HSE gives Ag3NaI4 [P-43m, #215] a calculated VBM–CBM gap of 3.0 eV.

HSE predicts that Hf2SmKO6 [Pmn21, #31] (remark: 4f levels left out) has a calculated VBM–CBM gap of 5.9 eV.

optB88-vdW gives blue gold (In2Au) (at a pressure of 2 GPa) a calculated VBM–CBM gap of 0.0 eV. In the lab, In2Au (Fm-3m) at ambient pressure shows a band gap of 0 eV (a metal, no gap).

HSE gives NaInS2 [Cm] a calculated VBM–CBM gap of 1.3 eV. As measured, NaInS2 (R-3m) has a band gap of 2.3 eV.

DD-r2SCANH with spin-orbit coupling gives LaPS4 [Pnnm] a calculated VBM–CBM gap of 3.5 eV.

r²SCAN gives Pd2CaGe2 [I4/mmm, #139] a calculated VBM–CBM gap of 0.0 eV. When it is measured, the band gap is 0 eV (a metal, no gap).

HSE gives BaTlO2Br [Cmcm, #63] a calculated VBM–CBM gap of 2.4 eV.

GW (G0W0 from PBE) predicts that KH [Fm-3m] has a calculated VBM–CBM gap of 6.1 eV.

PBE0@PBE predicts that ordered SnS1.5Se0.5 [P3m1, #156] ((0001) in-plane biaxial strain of +2%, no out-of-plane cell relaxation) has a calculated VBM–CBM gap of 2.3 eV.

GGA-PBE gives a (10-10)-oriented surface of wurtzite ZnS (10.0 Å slab) a calculated VBM–CBM gap of 2.2 eV. As measured, bulk ZnS (2H, P63mc) has a band gap of 3.91 eV (2 K, gap at Gamma).

HSE gives CsRbPtCd [F-43m] a calculated VBM–CBM gap of 0.0 eV.

DD-r2SCANH gives B3O4F [Ama2, #40] a calculated VBM–CBM gap of 12.9 eV.